HSE06 run on OsAsS in Fdd2 finished: computed smallest valence-to-conduction band separation at the same k-point = 1.67 eV
r2SCAN+rVV10 run on AgCd2InSe4 in I-4 finished: formation energy per atom = -0.61 eV per atom
r2SCAN run on ilmenite-type NaBiO3 finished: crystallographic density Dx = 6.49 g/cm^3, energy above the lowest-energy combination of other phases = -20 meV atom⁻¹, cohesive energy per atom = 3.65 eV per atom; vs measured: density = 6.5 g/cm³ (given as relative density)
r2SCAN+rVV10 run on NaHCl2 in C2/m finished: cell volume per atom = 20.8 Å³ per atom
r2SCAN run on ScTa4C5 in I4/m finished: net magnetization = 0.00 μ_B/atom
PBEsol run on ordered Sc0.5Al0.5N in P3m1, -4.5% biaxial strain parallel to (0001) finished: out-of-plane strain normal to (0001) = 5.325 %
PBE run on Rb2LiLuF6 in Fm-3m finished: crystallographic density Dx = 4.80 g/cm^3, energy above the lowest-energy combination of other phases = -7 meV atom⁻¹, cohesive energy per atom = 4.74 eV per atom
linear response in PBEsol run on Y2In5Ge in Pmmm finished: electron-phonon coupling constant = 0.38
PBE run on AlB2-type TiB2 in P6/mmm, at 1.5 gigapascals finished: DOS near EF (about ±0.2 eV) = 0.135 states/eV per atom, free-carrier plasma energy averaged over all directions = 3.554 eV, in-plane Drude plasma frequency = 3.655 eV, intraband plasma frequency ωp (E ∥ c) = 3.342 eV, product of resistivity and electron mean free path, averaged over directions = 23.14 10⁻¹⁶ Ω m², ab-plane ρ × λ = 21.06 10⁻¹⁶ Ω m²
r2SCAN run on TiZnAl2 in I-4m2 (remark: the magnetic order is undecided) finished: max. atomic moment = 0.27 Bohr magnetons, magnetisation μ0M = 0.00 T, modulus of the electron spin polarization P(EF) = 0.0 %, min(E_non-FM) − EFM = -2.3 meV per magnetic atom
r2SCAN+rVV10 run on Li2CuAs in F-43m finished: formation energy per atom = -0.54 eV per atom
PBE+D3(BJ) run on ordered AlP0.5As0.5 in P-4m2, +1% biaxial strain parallel to (001) finished: computed direct gap Eg,dir = 1.375 eV
PBEsol run on ZnO finished: minimum optical phonon frequency ω_min at the Γ point (imaginary modes negative) = 87.47 1/cm, lattice thermal conductivity at 300 K, averaged over x, y and z = 46.59 W/(m K), κ_lat ⊥ c at 300 K = 44.54 W/(m K), κph ∥ c at 300 K = 50.71 W/(m K), κl,avg (300 K, no isotope scattering) = 51.83 W/(m K); vs measured: thermal conductivity = 60 W/(m K) (wurtzite, 300 K), thermal conductivity = 60 W/(m K) (wurtzite, in the basal plane), thermal conductivity = 54 W/(m K) (single crystal, along c, 300 K)
PBE run on Al2O3 in R3m, -3% biaxial strain parallel to (0001) finished: cell volume per atom = 8.9 Å³ per atom; vs measured: unstrained Al2O3 (R-3c): volume = 8.47 Å³/atom (diffraction)
r2SCAN with spin-orbit coupling run on SrBiO2I in I4mm finished: spin splitting at the top of the valence band with the r2SCAN meta-GGA = 0.000 meV, valence-band-edge Rashba constant calculated with r²SCAN = 0.00 eV Å, r²SCAN spin-splitting energy ΔE at the CBM = 404 meV, Rashba parameter at the conduction band minimum (r2SCAN) = 1.71 eV Å, fraction of the CBM spin texture along a single axis (r2SCAN) = 50 %
a learned potential, quasi-harmonic to first order, on a structure that the potential relaxed and DFT didn't run on Nd2LuC6 in I4/mmm finished: thermal expansion coefficient along the c axis at 300 K from a machine-learned potential = 2.7 ppm/°C
r2SCAN run on URe4B4 in P42/nmc finished: formation energy per atom = -0.23 eV per atom
PBEsol run on antifluorite Na2Se in Fm-3m finished: lattice parameter along the a axis = 6.771 Å, crystallographic density Dx = 2.674 g/cm^3, mean nearest-neighbor separation = 2.932 Å, mean Na–neighbor distance (4 nearest neighbors) = 2.932 Å; vs measured: a = 6.81 Å (fluorite, X-ray diffraction), density = 2.62 g/cm³ (298 K)
crystal optics for second-harmonic generation (r2SCAN's bands, shifted to HSE06's gap) run on Rb2CdGeO4 in I-4, wavelength: 1064 finished: walk-off angle along the optimal phase-matching direction at 1064 nm = 0.8 °, double refraction for 1064 nm light = 0.035, shortest phase-matched second-harmonic wavelength = 500 nm
r2SCAN+rVV10 run on Rb2Mn7Se8 in C2 finished: net magnetization = 0.29 μ_B/atom
r2SCAN+D4 run on SiPCl in Pnnm finished: computed Kane energy at the minimum direct band gap = 0.00 eV
r2SCAN run on Pt2SnSb in P-6m2 finished: computed band gap Eg = 0.00 eV
r2SCAN run on KRhIn3 in Pm-3m finished: crystallographic density Dx = 5.81 g/cm^3, energy above the lowest-energy combination of other phases = 43 meV atom⁻¹, cohesive energy per atom = 3.03 eV per atom, electronic density of states at the Fermi level N(EF) = 0.53 per eV per atom
PBEsol run on RbICl2 in R-3m finished: Debye temperature from elastic constants = 122.0 K
PBEsol run on LiZn3 in P63/mmc (remark: doubtful: the cell and its end members may not have kept one structure) finished: enthalpy of mixing ΔH_mix with respect to pure P63/mmc lithium and P63/mmc zinc = -154.2 meV atom⁻¹
r2SCAN+rVV10 run on elpasolite Cs2LiLaCl6 finished: crystallographic density Dx = 3.47 g/cm^3, energy above the lowest-energy combination of other phases = 14 meV atom⁻¹, cohesive energy per atom = 4.06 eV per atom; vs measured: Cs2LiLaCl6 (elpasolite, Fm-3m): density = 3.3 g/cm³ (single crystal, Ce-doped)
an optimally tuned hybrid (PBE-based) run on Rb2PtH3I3 in P31m finished: tuned short-range Fock exchange fraction α = 44.9 %, quadratic spread of the Wannier function used to tune the functional = 2.58 Å²
r2SCAN run on Li4CaAs2 in R-3m finished: crystallographic density Dx = 2.88 g/cm^3, energy above the lowest-energy combination of other phases = 6 meV atom⁻¹, cohesive energy per atom = 3.01 eV per atom
r2SCAN run on rhombohedral Gd2Fe17 in R-3m finished: formation energy per atom = 0.00 eV per atom; vs measured: formation enthalpy = -43.7 kJ/mol (298 K, solution calorimetry in molten Al)
PBEsol with the coupling to phonons run on Pt4Ag4Hg in I4/mmm finished: linear specific heat coefficient = 9.85 mJ/(mol K²)
r2SCAN run on Li3TiCl6 in P2/m finished: crystallographic density Dx = 2.32 g/cm^3, energy above the lowest-energy combination of other phases = 34 meV atom⁻¹, cohesive energy per atom = 3.70 eV per atom
HSE06 run on Pb2ZnTeO6 in Fm-3m finished: computed smallest valence-to-conduction band separation at the same k-point = 3.13 eV